Calculated properties

formula & symmetry & system & functional & electronic specific heat coefficient [mJ/(mol K²)] & experiment \\
\hline
L12 PtNi3 & Pm-3m & (311) surface, 5.4 Å film & PBEsol+DMFT & 104.76 & - \\
orthorhombic VBaS3 & - & - & PBEsol+DMFT & 26.935 & - \\
monoclinic PtCo3Se4S4 & C2/m, no. 12 & in the Co3NiSe4S4 lattice & PBEsol+DMFT & 18.47 & - \\
trigonal VZr2S2Se4 & P3m1, no. 156 & - & PBEsol+DMFT & 74.925 & - \\
CoCu3 & C2/m & (010) surface, 4.9 Å film & PBEsol+DMFT & 81.68 & - \\
orthorhombic MoW2ZrS8 & Pmm2, no. 25 & - & PBEsol+DMFT & 7.43 & - \\
tetragonal W7Nb & P4/mmm, no. 123 & +1.2% [110] uniaxial strain & PBEsol+DMFT & 7.208 & - \\
orthorhombic ordered Ta0.5Nb0.5P & Pmm2, no. 25 & -1.5% (010) biaxial strain & PBEsol+DMFT & 0.258 & - \\
rhombohedral TiYN2 & R-3m, no. 166 & - & PBEsol+DMFT & 3.252 & - \\
tetragonal CuIr3Cr2 & P4/mmm, no. 123 & - & PBEsol+DMFT & 15.852 & - \\
tetragonal Cd2CuTi2Zr & I4/mmm, no. 139 & in the ZrTi2CuIn2 lattice & PBEsol+DMFT & 28.566 & - \\
cubic FeMnTi2 & Fm-3m, no. 225 & - & PBEsol+DMFT & 13.996 & - \\
trigonal Mo2C & P-31m, no. 162 & - & PBEsol+DMFT & 5.424 & Mo2C (Pbcn): Sommerfeld coefficient 5.61 mJ/(mol K²) (at a low temperature, from the heat capacity, on a polycrystal) \\
monoclinic W2NbTaC2 & Pm, no. 6 & - & PBEsol+DMFT & 5.790 & - \\
rhombohedral RuW4Ta2 & R-3m, no. 166 & - & PBEsol+DMFT & 10.409 & - \\
Ti2TaAl3 & Pmmm & - & PBEsol+DMFT & 10.716 & - \\
Y2Fe2CGe2 & C2/m & - & PBEsol+DMFT & 9.891 & - \\
orthorhombic Zn3NiLa2 & Pmm2, no. 25 & - & PBEsol+DMFT & 13.044 & - \\
orthorhombic AgNi6Ir & Fmmm, no. 69 & - & PBEsol+DMFT & 83.12 & - \\
tetragonal Cu8Ni2IrCo & I4/mmm, no. 139 & - & PBEsol+DMFT & 73.90 & - \\
A15 Fe & Pm-3n, no. 223 & - & PBEsol+DMFT & 37.23 & Fe (α, Im-3m): Sommerfeld coefficient 4.98 mJ/(mol K²) (low-temperature specific heat) \\
tetragonal Mo4W5Ta & P4/mmm, no. 123 & - & PBEsol+DMFT & 11.24 & - \\
orthorhombic NiW3MoSi7 & Pmm2, no. 25 & - & PBEsol+DMFT & 18.42 & - \\
orthorhombic Co2YB2 & Fddd, no. 70 & - & PBEsol+DMFT & 5.680 & - \\
tetragonal NbAs & I41md, no. 109 & - & PBEsol+DMFT & 0.350 & Sommerfeld coefficient 0.09 mJ/(mol K²) (below 7 K, by thermal relaxation calorimetry, on three single crystals together) \\
rhombohedral In2Ti2N & R-3m, no. 166 & - & PBEsol+DMFT & 8.585 & - \\
hexagonal Ru3Co3Ge2Si & P-62m, no. 189 & - & PBEsol+DMFT & 97.38 & - \\
LuCo3CuC & P6/mmm & - & PBEsol+DMFT & 14.814 & - \\
monoclinic TaSn2VTe7Se & Pm, no. 6 & - & PBEsol+DMFT & 15.97 & - \\
TaNbW6 & Cmmm & - & PBEsol+DMFT & 7.320 & - \\
Na2NiZnO4 & P2/m & +1.2% uniaxial strain along [100] & PBEsol+DMFT & 11.168 & - \\
orthorhombic NiCoB2 & Amm2, no. 38 & - & PBEsol+DMFT & 6.176 & - \\